First-principles data

When tetragonal Pd5AgHg2 [#123] is calculated with DFT (r2SCAN), the G-modulus is 30 GPa and the elastic modulus is 83 GPa.
We ran DFT (r2SCAN) on Mn2WSe4 [P1] and found that its elastic modulus c11 is 89.8 GPa, its elastic modulus c12 is 13.7 GPa, its elastic modulus c13 is 4.6 GPa, its elastic modulus c22 is 83.5 GPa, its elastic modulus c23 is 8.3 GPa and its elastic modulus c33 is 82.4 GPa.
When a cubic Au(100)/cubic MgSe2(100) stack is calculated with r2SCAN+rVV10 (remark: this method failed a lab check: work of separation), the work per unit area to separate the interface into two free surfaces is 0.922 J/m2.
When Cu3AgIn [Cm] is calculated with DFT-PBEsol, the ΔHf is 0.04 eV/atom.
We ran DFT (r2SCAN) on monoclinic La3Cu2Ga4 [#12] and found that its 4s-projected electron count per Ga site in the occupied bands is 1.2, its mean energy of the filled gallium 4s states measured from the Fermi level is -6.05 eV, its 4p-projected electron count per Ga site in the occupied bands is 2.3 and its mean energy of the filled gallium 4p states measured from the Fermi level is -1.79 eV.
We ran r2SCAN+U on orthorhombic V2O(PO4)2 [#62] and found that its mean atomic volume is 12.6 A^3/atom. When V2O(PO4)2 (Pca21) is measured, the volume is 11.83 Å³/atom (diffraction).
When Ir(110)/MoTe2 monolayer is calculated with r2SCAN+rVV10 with HSE06 band edges (remark: this method failed a lab check: a barrier's change between two contacts, against spectra), the n-SBH is 0.752 eV and the p-SBH is 0.624 eV.
When the Na vacancy (V_Na) in monoclinic NaBS2O8 [#13] (under the most favorable growth conditions for the defect) is calculated with r2SCAN with HSE06 band edges (remark: further charges may be stable), the formation energy (EF = Eg/2) is -0.85 eV.
When orthorhombic lithium metasilicate [#36] is calculated with DFT (r2SCAN) (remark: signs depend on the cell's orientation), the piezoelectric stress coefficient e15 is -0.10 C m⁻², the piezoelectric stress coefficient e24 is -0.16 C m⁻², the piezoelectric stress coefficient e31 is -0.26 C m⁻², the piezoelectric stress coefficient e32 is -0.30 C m⁻² and the piezoelectric stress coefficient e33 is 1.23 C m⁻².
When monoclinic Ag2HgSnSe2S2 [#5] is calculated with HSE06+SOC, the intrinsic carrier conc. (T = 600 K) is 1.3e+16 cm^-3 and the intrinsic carrier conc. (T = 900 K) is 3.1e+17 cm^-3.
We ran hybrid DFT (HSE06) on the (011) surface of triclinic Ba3SrMo4O16 [#1] (2 O termination above 2 O and BaSrMo2, from the bulk band edges) and found that its surface ionization energy is 8.23 eV.
When orthorhombic Zr2PtSi [#38] is calculated with DFT (r2SCAN), the Zr 4d partial density of states at the Fermi level per eV per Zr atom is 1.25, the Pt 5d partial density of states at the Fermi level per eV per Pt atom is 0.39 and the Si 3p partial density of states at the Fermi level per eV per Si atom is 0.22.
We ran r2SCAN+rVV10 on tetragonal FrCdAs [#129] and found that its ΔHf is -0.52 eV/atom.
We ran DFT (r2SCAN) on cubic Hf4Mn7Ge6 [#229] and found that its average net Bader charge per Hf atom is 1.45 e, its average net Bader charge per Mn atom is 0.07 e and its average net Bader charge per Ge atom is -1.05 e.
When Ti5Se4 [I4/m] is calculated with hybrid DFT (HSE06), the magnitude of the largest Ti magnetic moment within atomic spheres is 1.01 Bohr magnetons.
When rhombohedral Ir3Se8 [#148] is calculated with DFT (r2SCAN), the elastic modulus c15 is 0.6 GPa.
We ran DFT (r2SCAN) on Sc2O2Te [P-3m1] and found that its ρ is 5.218 g/cc, its mean nearest-neighbor separation is 2.284 Å, its lattice constant a is 3.660 Å, its cell length c is 6.847 Å and its Te-site bond length averaged over the 18 nearest neighbours is 3.340 Å.
We ran MACE-MPA-0 (machine-learned potential) on orthorhombic B3N2P [#44] and found that its modulus of rigidity (Hill average) is 108.3 GPa, its Young's modulus (Voigt–Reuss–Hill average) is 275.1 GPa, its ν (Hill average) is 0.271, its Vickers hardness HV from an empirical formula is 16.35 GPa, its isotropic aggregate VP is 10.48 km/s and its transverse acoustic velocity vT in polycrystalline form is 5.879 km/s.
When YSc2N3 [P-3m1] is calculated with DFT (r2SCAN), the electron density-of-states effective mass is 0.70 m₀, the 300 K effective density of conduction-band states NC is 1.5e+19 cm^-3, the E_CB2 − E_CB1 is 3.04 eV, the hole effective mass mp* is 0.49 m₀, the DOS effective mass m*_DOS (holes) is 0.61 m₀ and the effective density of states in the valence band at 300 K is 1.2e+19 cm^-3.
When Al7P2N3Sb2 [Cm] is calculated with OFR2 (remark: doubtful: it includes the strain energy of another functional's geometry), the ΔHf is -0.58 eV/atom.
When cubic strontium hexafluorozirconate [#225] is calculated with r2SCAN shifted to the HSE06 gap, the RI (long-wavelength limit) is 1.36, the ε_inf is 1.84, the RI at 589 nm is 1.36, the Abbe's number is 82, the photon energy at which the direct absorption coefficient reaches 1 μm⁻¹ is 9.51 eV and the calculated onset energy in excess of the band gap Eg is 0.17 eV.
We ran DFT (r2SCAN) on LiInSi2O6 clinopyroxene and found that its static relative permittivity is 7.2.
We ran HSEsol on rhombohedral ordered Ge0.625Si0.375 [#160] (+2.4% axial strain along [11-20] at fixed cross-section) (remark: without LO-TO splitting) and found that its highest-frequency Γ mode without LO–TO splitting is 416 1/cm.
When monoclinic MoTe2O7 [#14] (calculated at 300 K) is calculated with DFT (r2SCAN), the cubic-to-harmonic force ratio in percent at classical thermal displacements is 14, the % of heat-carrying phonon scattering from 4ph processes is 12 and the wave-like tunneling share of κL in percent is 24.
We ran r2SCAN+rVV10 on tetragonal RbCeSe4 [#125] and found that its ab-plane effective electron mass is 0.68 m₀ and its electron effective mass along the c axis is 11 m₀.
When CsK2In3F12 [R-3m] is calculated with DFT (r2SCAN), the electric field gradient (EFG) Vzz at cesium nuclei is 6.92 ×10²¹ V/m², the asymmetry parameter η of the Cs EFG tensor is 0.00, the modulus of the cesium nuclear quadrupole coupling e²Qq/h is 0.574 MHz, the frequency of the uppermost Cs NQR line is 0.123 MHz, the electric field gradient (EFG) Vzz at potassium nuclei is -1.17 ×10²¹ V/m² and the asymmetry parameter η of the K EFG tensor is 0.00.
We ran r2SCAN+SOC on conduction electrons in tetragonal Zn5Al2S8 [#119] and found that its highest power factor normalised by the relaxation time at 300 K with a Seebeck coefficient of magnitude no less than 100 microvolts per K is 2.0 ×10¹⁰ W/(m K² s) and its highest power factor normalised by the relaxation time at 600 K with a Seebeck coefficient of magnitude no less than 100 microvolts per K is 5.7 ×10¹⁰ W/(m K² s).
When tetragonal Nb3VMn4 [#123] is calculated with DFT (r2SCAN), the avg. Bader vol. (Nb) is 15.0 Å³, the avg. Bader vol. (V) is 12.1 Å³ and the avg. Bader vol. (Mn) is 14.6 Å³.
We ran DFT-PBEsol on trigonal ordered NaSe0.75S0.25 [#156] and found that its modulus of rigidity (Hill average) is 12.33 GPa, its Young's modulus (Voigt–Reuss–Hill average) is 31.74 GPa, its maximum zone-centre vibrational frequency of the computational cell is 337.9 1/cm, its excess enthalpy over a mechanical mixture of P63/mmc NaSe and P63/mmc NaS is 6.369 meV atom⁻¹, its ν (Hill average) is 0.287 and its isotropic aggregate VP is 3.637 km/s.
We ran DFT (r2SCAN) on a-Si-Sc-O-N (cation ratio Si:Sc = 87:13, N/(N+O) = 0.23) (remark: a learned potential made the glass) and found that its per-atom formation energy is -2.493 eV/atom.
When monoclinic SrTi2O5 [#5] is calculated with DFT (r2SCAN), the mean vibrational wavenumber of the Sr sublattice is 115 1/cm, the mean vibrational wavenumber of the Ti sublattice is 328 1/cm and the mean vibrational wavenumber of the O sublattice is 422 1/cm.
When KAgSbCl6 [C2] is calculated with hybrid DFT (HSE06) (remark: doubtful: the average over energy may be far from the value at the Fermi level itself, and can even change the other way), the electronic density of states near the Fermi level (within about 0.2 eV) is 0.596 states/eV per atom.